Computed values

Task: estimate the LDA result for VRuN [P4/nmm, no. 129].
Answer: volume 10.0 Å³ per atom

Task: estimate the r2SCAN result for rutile RuO₂ (-1.5% biaxial strain in the (001) plane).
Answer: volume 10.2 Å³ per atom
Measurements on unstrained RuO2 (P42/mnm) find a volume of 10.45 Å³/atom (diffraction).

Q: What does HSE06@PBE give for BN [P6₃/mmc, no. 194]?
A: The calculated band gap is 2.63 eV.
In the lab, BN (phase not stated) shows a band gap of 6.4 eV (300 K, indirect).

Task: estimate the r2SCAN+rVV10 result for Mg₂ZrBr₆ [P3m1, no. 156].
Answer: density 4.44 g/cm³, energy above competing phases 25 meV/atom and cohesive energy 3.68 eV/atom

Q: What does PBE give for the In₄P₂AsSb (010) surface [Cm, no. 8] (4.4 Å film)?
A: The surface electron affinity is 3.60 eV.

Task: estimate the r2SCAN result for LaOsO₄ [C2/c, no. 15].
Answer: largest atomic moment 1.17 μB, magnetisation 0.00 T and lead of parallel spins over the best other order -172.9 meV per magnetic atom

Task: estimate the SevenNet-l3i5 (machine-learned potential) result for Hf₂MoNbN₄ [I4̄m2, no. 119].
Answer: lowest optical phonon at the zone centre (negative if imaginary) 70.32 cm⁻¹

Task: estimate the r2SCAN+rVV10 result for LiMn₂Br₂Cl₄ [P1, no. 1].
Answer: lead of parallel spins over the best other order 4 meV per magnetic atom

Q: What does r2SCAN+rVV10 give for CsBaBi [Pnma, no. 62]?
A: The magnetic moment is 0.00 μB per atom.

Task: estimate the PBEsol result for GaN: the GaN(10−10) surface with 1 Mg and 1 O added, structure 6d2a5d.
Answer: energy from the start -1.09 eV

Task: estimate the r2SCAN result for GaB2N2P [P3m1].
Answer: volume 9.8 Å³ per atom

Q: What does HSE06 give for KYbLuF₆ [P6̄, no. 174]?
A: The calculated band gap is 2.94 eV.

Task: estimate the r2SCAN+rVV10 result for Np₂Se₄S [P4₂/nmc, no. 137].
Answer: density 8.67 g/cm³, energy above competing phases -5 meV/atom, cohesive energy 4.86 eV/atom and states at Fermi level 0.75 per eV per atom

Task: estimate the PBE result for GdCoSi₃ [I4mm, no. 107].
Answer: magnetic moment 0.00 μB per atom

Q: What does LDA give for WMn₂Sn [Fm3̄m, no. 225]?
A: The volume is 13.4 Å³ per atom.
As measured, it has a volume of 15.75 Å³/atom (diffraction).

Task: estimate the r2SCAN+D4 result for Ag2HgS2 [C2/m].
Answer: density 6.91 g/cm³ and energy above competing phases 6 meV/atom
In experiments on Ag2HgS2 (imiterite, P21/c), the density is 7.846 g/cm³ (calculated from cell, X-ray).

Task: estimate the PBE result for a two-dimensional structure of SnGeSe₂ (+2% uniaxial strain along a shortest lattice vector, other dimensions held) (remark: doubtful: the k-points may have missed a band edge, or a crossing of bands).
Answer: ionization energy 4.94 eV

Q: What does LAK give for fluorite CeO₂ (+2% biaxial strain in the (001) plane)?
A: The energy relative to the unstrained cell is 11.84 meV/atom and the mean in-plane stress, positive in tension is 7.373 GPa.

Task: estimate the PBEsol result for zinc-blende ZnS [F4̄3m, no. 216] (+2.4% biaxial strain in the (001) plane).
Answer: lowest optical phonon at the zone centre (negative if imaginary) 267.5 cm⁻¹

Task: estimate the HSE06 result for LiHg₂TaF₈ [C2/c, no. 15] (remark: without LO-TO splitting).
Answer: highest zone-center phonon 696 cm⁻¹

Task: estimate the HSE06 result for AlBNAs [R3m, no. 160] (at 4 GPa).
Answer: calculated smallest direct gap 1.577 eV

Q: What does r2SCAN give for Y₄PtTe₃ [Pm3̄m, no. 221]?
A: The volume is 28.1 Å³ per atom.

Task: estimate the r2SCAN result for NaMgF₃ [P4/mbm, no. 127].
Answer: density 3.06 g/cm³, energy above competing phases 20 meV/atom and cohesive energy 4.58 eV/atom
When NaMgF3 (neighborite, Pnma) is measured, the density is 3.03 g/cm³.

Task: estimate the PBEsol result for CaPd₂P₂ [I4/mmm, no. 139] (on the lattice of SrPd2P2).
Answer: density of states within about 0.2 eV of the Fermi level 0.374 states/eV per atom